DFT results

crystal & symmetry & case & method & remark & result & experiment \\
\hline
hexagonal YCu & P6_3/mmc & - & HSE06 & - & computed bandgap energy 0.00 eV & YCu (B2 (CsCl type), Pm-3m): band gap = 0 eV (a metal, no gap) \\
cubic Pb6SiO8 & F-43m & - & SevenNet-0 (machine-learned potential) & - & lowest q = 0 optical phonon frequency ν_opt (minus sign if imaginary) -30.71 1/cm & - \\
CaAuIn4 & Cmcm & - & r2SCAN & - & imaginary part of the interband dielectric function at 3 eV 12; imaginary part of the interband dielectric function at 5 eV 3.2 & - \\
monoclinic YInSe3 & P2_1/m & - & WC & doubtful: it includes the strain energy of another functional's geometry & formation enthalpy -1.17 eV per atom & - \\
orthorhombic BaUO4(001) slab & Pbcm & half a layer of BaO termination above O & r2SCAN & - & Δz of surface Ba (positive away from the slab center) -0.31 Å; Δz of surface O (positive away from the slab center) -0.18 Å & - \\
tetragonal Sr2PdCu3Sn4 & P-4m2 & V_Cu^× (4-fold site), 30-atom cell & BLYP & - & N(E) within ~0.4 eV of E_F 0.469 states/eV per atom & - \\
Mg3Zr2 & R-3m & - & r2SCAN & - & N(E) within ~0.2 eV of E_F 0.627 states/eV per atom & - \\
triclinic BiAlBr6 & P-1 & n-type carriers & r2SCAN with spin–orbit coupling & - & (S²σ/τ)_max at T = 300 K 6.6 ×10¹⁰ W/(m K² s); (S²σ/τ)_max at T = 600 K 7.6 ×10¹⁰ W/(m K² s); (S²σ/τ)_max at T = 900 K 6.4 ×10¹⁰ W/(m K² s) & - \\
hexagonal MgIrGe & P-62m & - & r2SCAN & - & mean net atomic charge of Mg from Bader analysis 1.65 e; mean net atomic charge of Ir from Bader analysis -1.28 e; mean net atomic charge of Ge from Bader analysis -0.36 e & - \\
orthorhombic LaNi5Sn2 & Immm & Mössbauer hyperfine parameters of 119Sn & r2SCAN & - & isomer shift (IS) at the Sn site relative to CaSnO3 or SnO2 1.70 mm/s; Sn quadrupole splitting 1.10 mm/s; zz component of the Sn electric-field-gradient tensor in its principal axis system -13.1 ×10²¹ V/m²; quadrupole asymmetry parameter for tin 0.30 & - \\
orthorhombic YCuS2 & P2_12_12_1 & - & r2SCAN & - & rms atomic displacement of yttrium per Cartesian direction at 0 K 0.041 Å; rms atomic displacement of copper per Cartesian direction at 0 K 0.056 Å; rms atomic displacement of sulfur per Cartesian direction at 0 K 0.051 Å & - \\
TaW3B4 & Pmm2 & - & r2SCAN & - & zz component of the Ta electric-field-gradient tensor in its principal axis system -2.20 ×10²¹ V/m²; quadrupole asymmetry parameter for tantalum 0.55; magnitude of the Ta quadrupole coupling constant 168 MHz; position of the highest-frequency peak in the tantalum NQR spectrum 34.9 MHz & - \\
PtTe on ZnS(110) & - & - & r2SCAN with HSE06 band edges & this method failed its lab check & Schottky barrier Φ_n 1.81 eV; Schottky barrier Φ_p 1.55 eV & - \\
monoclinic La2O2(CO3) & C2/c & at 300 K & r2SCAN & - & median speed of heat-carrying phonons 2.9 km s⁻¹ & - \\
tetragonal Ca2AgGa7 & P4mm & - & r2SCAN & - & formation enthalpy -0.41 eV per atom & - \\
monoclinic RuPSe & P2_1/c & Br_Se & r2SCAN with HSE06 band edges & - & donor level (0/1+) above E_v 0.49 eV; donor level (0/1+) below E_c 0.33 eV; acceptor level (1-/0) above E_v 0.71 eV; acceptor level (1-/0) below E_c 0.11 eV & - \\
FeSi-type CoSi & - & - & MS2 & - & isotropic shear modulus 125 GPa; orientation-averaged Young's modulus 321 GPa; effective isotropic Poisson ratio 0.282; C11 412 GPa; C12 161 GPa; C13 161 GPa & C11 = 354.3 GPa (single crystal, 6.5 K, sound velocities), C12 = 131.3 GPa (single crystal, 300 K) \\
orthorhombic K2Mn3(SO4)3(OH)2·2H2O & Cmc2_1 & - & r2SCAN+U & - & effective mass of electrons 0.54 mₑ & - \\
La2SbTe & R-3m & - & r2SCAN+rVV10 & - & cell volume per atom 34.3 Å^3/atom & - \\
MnFe3Si4 & R3 & - & r2SCAN & - & elastic shear modulus 115 GPa; modulus of elasticity in tension 292 GPa; Poisson's ratio (μ) 0.27; crystallographic density D_x 6.25 g cm⁻³; bulk modulus 210 GPa; universal anisotropy 0.03 & - \\
triclinic C13H13N3O2S & P-1 & - & r2SCAN+rVV10 & - & effective mass of electrons 7.50 mₑ & - \\
tetragonal Pd2Pt4In2B & I4/mmm & - & r2SCAN & - & Pd 4d partial density of states at the Fermi level per eV per Pd atom 0.30; Pt 5d partial density of states at the Fermi level per eV per Pt atom 0.21; In 5s partial density of states at the Fermi level per eV per In atom 0.030; In 5p partial density of states at the Fermi level per eV per In atom 0.30; B 2p partial density of states at the Fermi level per eV per B atom 0.15 & - \\
E-Mg3Cr2Al18 & - & - & r2SCAN & - & on-site magnetic moment m_Cr 1.56 μ_B & - \\
NiWO4 & P2/c & - & r2SCAN & - & crystallographic density D_x 8.00 g cm⁻³; ΔE vs. competing phases -60 meV per atom & - \\
amorphous Ti53Ta30Nb11Si6 oxide & - & - & r2SCAN+rVV10 & a learned potential made the glass; this method failed its lab check; its conductivities tend to be low & κ_AF(100 K) 0.406 W m-1 K-1; κ_AF(150 K) 0.580 W m-1 K-1; κ_AF(200 K) 0.710 W m-1 K-1; κ_AF(250 K) 0.806 W m-1 K-1; κ_AF(400 K) 0.968 W m-1 K-1; κ_AF(500 K) 1.02 W m-1 K-1 & - \\
monoclinic Sc2OCl2 & C2/m & - & r2SCAN+rVV10 & - & single-layer total magnetization 0.00 μB per formula unit; monolayer thickness between outermost atomic centers 6.02 Å; relaxation strain of the exfoliated layer 0.0 %; interlayer distance in the bulk crystal 8.93 Å; closest interlayer contact distance 3.63 Å & - \\
orthorhombic SrAuBi3 & Pmn2_1 & - & r2SCAN+rVV10 & - & (ρλ)_max (worst transport axis) 33.7 ×10⁻¹⁶ Ω m² & - \\
Ca2N & Fd-3m & - & r2SCAN & - & Ca 3d partial density of states at the Fermi level per eV per Ca atom 0.053; N 2p partial density of states at the Fermi level per eV per N atom 0.012 & - \\
orthorhombic CoPdB & Fdd2 & - & r2SCAN with spin–orbit coupling & - & spin contribution to the magnetization 0.21 T & - \\
zinc blende InP & - & (V_In + N_P) complex & HSE06 & N_P–v_In(+3) can rearrange into a lower defect; the host may rearrange around N_P–v_In(+3); N_P–v_In(+1) can rearrange into a lower defect; the host may rearrange around N_P–v_In(+1); N_P–v_In can rearrange into a lower defect & transition level (1+/3+) above E_v 0.40 eV; transition level (1+/3+) below E_c 0.95 eV & - \\
orthorhombic GaP & Pnnm & temperature: 300, bands: hse06, carriers: holes, doping: 19 & strained cells' levels (r2SCAN, without spin-orbit coupling) & - & deformation potential constant for holes 2.2 eV & - \\
hexagonal Ti3Se4 & P6_3/m & Al_Ti, 1 in 12 & vdW-DF2 & - & N(E) within ~0.4 eV of E_F 0.709 states/eV per atom & - \\